When orthorhombic WRu₂Ir (Cmcm) is calculated with DFT (PBEsol), the θ_D from elastic constants is 486.7 K. When monoclinic GaAlB₂Sb₄ (Cm) is calculated with DFT (PBEsol), the θ_D from elastic constants is 332.7 K. We ran DFT (PBEsol) on monoclinic YTaO₄ (C2/m) and found that its θ_D from elastic constants is 342.9 K. When tetragonal Ni₃In (I4/mmm) is calculated with DFT (PBEsol), the θ_D from elastic constants is 351.6 K. Measurements on Ni3In (P63/mmc) find a Debye temperature of 297 K (single crystal, calorimetric, low-temperature specific heat).